First-principles data

With HSE06 hybrid DFT, we obtain for Cu2HgSnTe2Se2 (C2, No. 5) a calculated Eg of 0.37 eV.
With DFT (PBEsol), we obtain for Ti4Ag3 (I4/mmm) a calculated Eg of 0.00 eV.
With DFT (PBEsol), we obtain for WMoRuRh (P4/mmm, No. 123) (superlattice with a 2 + 2 repeat) a calculated Eg of 0.00 eV.
With HSE06 hybrid DFT, we obtain for MgZnCd2Te4 (Cm, No. 8) a calculated Eg of 1.96 eV.
Calculations on monoclinic Cu2GeS3 (biaxial ε∥ = +1.5%, (001) plane) with DFT (PBEsol) (remark: doubtful: the gap is so narrow that the bands may be crossed or inverted) yield a calculated Eg of 0.02 eV. As measured, unstrained Cu2GeS3 (Cc) has a band gap of 1.59 eV (exciton photoluminescence).
With optB88-vdW, we obtain for Hf5MoRu4 (P4/mmm, No. 123) a calculated Eg of 0.00 eV.
Calculations on CdSb (Pbca, No. 61) (lattice parameters and atomic positions from r2SCAN+rVV10) with CAM-B3LYP yield a calculated Eg of 2.65 eV. In experiments on it, the band gap is 0.45 eV (300 K, quoted from Ermanis and Miller).
Calculations on Sr2In2Ta3O10 (I4/mmm, No. 139) with r2SCAN+rVV10 yield a calculated Eg of 0.00 eV.
Calculations on CH5NS2 (Pc, No. 7) (at a pressure of 4 GPa) with rVV10 yield a calculated Eg of 1.10 eV.
Calculations on HfSnO4 (Cmmm) (at 9 GPa) with HSE06 hybrid DFT yield a calculated Eg of 4.48 eV.
With r2SCAN meta-GGA, we obtain for TaZn2 (Fd-3m, No. 227) a calculated Eg of 0.00 eV.
Calculations on Na2CeScCl8 (P2/m, No. 10) with HSE06 hybrid DFT yield a calculated Eg of 4.18 eV.
With r2SCANh, we obtain for K3Ta2AsS11 (Cc, No. 9) a calculated Eg of 2.76 eV. In the lab, it shows an optical gap of 2.21 eV (powder, electronic absorption spectroscopy).
Calculations on C7H4AgNO2S2 (P21/c) with r2SCAN+rVV10 yield a calculated Eg of 1.79 eV.
Calculations on ZrTaS4 (Cm, No. 8) with DFT-LDA yield a calculated Eg of 0.00 eV.
Calculations on Zn2Ti5O12 (R-3) with r2SCANh yield a calculated Eg of 3.92 eV.
With r2SCAN meta-GGA, we obtain for YbCu2 (Fd-3m, No. 227) (remark: 4f levels left out) a calculated Eg of 0.00 eV.
With HSE06+D3(BJ), we obtain for TiNBr (R-3m, No. 166) (-3% axial strain in the [11-20] direction) a calculated Eg of 1.33 eV.
Calculations on GdI2 (R3m, No. 160) with r2SCAN+rVV10 yield a calculated Eg of 0.54 eV.
Calculations on Cu16Zn8Ge7SiS32 (P-42m, No. 111) with r2SCANh yield a calculated Eg of 1.60 eV.
With HSE06 hybrid DFT, we obtain for β-Sn (I41/amd) (-3.6% uniaxial strain along [100]) a calculated Eg of 0.00 eV. Experiment gives unstrained Sn (I41/amd) a band gap of 0 eV (a metal, no gap).
Calculations on Y3CoAl3Sn2 (P-62m, No. 189) with r2SCAN meta-GGA yield a calculated Eg of 0.00 eV.
Calculations on the (110) surface of In2GaAs3 (C2221) (5.7 Å film) with HSE06 hybrid DFT yield a calculated Eg of 0.85 eV.
Calculations on Li2TiN2 (P-3m1, No. 164) with r2SCAN0 yield a calculated Eg of 2.90 eV.